We ran revPBE on tetragonal strontium magnesium tungstate and found that its computed E_g is 3.1 eV. Experimentally, Sr2MgWO6 (I4/m) has an optical gap of 3.6 eV (at room temperature, from the onset of optical absorption).
We ran optB86b-vdW on 2H-LiNbSe₂ and found that its total magnetic moment per atom is 0.0 μ_B/atom.
When hexagonal LiAgGe [P6₃/mmc] is calculated with DFT (PBEsol), the mass density is 6.345 g/cc, the average distance from each atom to its closest neighbor is 2.666 Å, the length of lattice vector a is 4.455 Å, the lattice parameter c is 5.708 Å and the ⟨d⟩ from the Ag site to its 7 NNs is 2.758 Å.
We ran DFT (PBE) on rhombohedral LuSF [R3̄m] and found that its mass density is 6.68 g/cc, its energy above the lowest-energy combination of other phases is 28 meV/atom and its cohesive energy E_c is 5.69 eV per atom. In the lab, LuSF (hexagonal β, P63/mmc) shows a density of 6.73 g/cm³ (X-ray density).
We ran PBE+D3(BJ) on Sr3MgO4 [Pm-3m] and found that its incompressibility is 98 GPa.
We ran r²SCAN+rVV10 on trigonal Li₂Y₂CdTe₅ [P3m1] and found that its V/N is 30 Å³/atom.
When LaPdSb [F-43m] is calculated with HSE06 hybrid DFT, the computed minimum direct band gap is 1.34 eV.
When rock-salt TiN [Fm-3m] (+3.6% uniaxial strain along [001]) is calculated with DFT (PBEsol), the mass density is 5.398 g/cc, the average distance from each atom to its closest neighbor is 2.091 Å, the shortest center-to-vertex distance in the Ti coordination polyhedron is 2.091 Å, the largest Ti–ligand distance in the first coordination shell is 2.178 Å and the mean strain normal to the load axis is -0.544 %. Measurements on unstrained TiN (face-centred cubic, Fm-3m) find a density of 5.4 g/cm³ (298 K).
When rhombohedral AlBNAs [R3m] ([0001] axis strained uniaxially by -2%) is calculated with DFT (PBEsol), the computed direct band gap is 0.771 eV.
When cubic BAs [F-43m] is calculated with r2SCAN meta-GGA, the computed direct band gap is 3.450 eV. Measurements on it find a smallest direct gap of 4.12 eV (zinc blende, 300 K, spectroscopic ellipsometry).
When Cs2Se2 [Immm] is calculated with DFT (PBEsol), the total magnetic moment per atom is 0.0 μ_B/atom.
When KNbF6 [P-31c] is calculated with r2SCAN meta-GGA, the computed minimum direct band gap is 6.30 eV.
We ran r²SCAN+D4 on LaAsTe [P21/m] and found that its mass density is 6.46 g/cc and its energy above the lowest-energy combination of other phases is 17 meV/atom.
We ran r2SCAN meta-GGA on AlB2-type zirconium diboride ([112̄0] axis strained uniaxially by +0.8%) and found that its EPC constant λ is 0.128 and its mean free path l_e of conduction electrons at room temperature is 46.37 nm.
When rhombohedral Tl₃InCl₄ [R3m] is calculated with r²SCAN+rVV10, the total magnetic moment per atom is 0.0 μ_B/atom.
We ran TPSS on c-boron nitride ([110] axis strained uniaxially by +2.4%) and found that its m_e* is 0.38 m₀.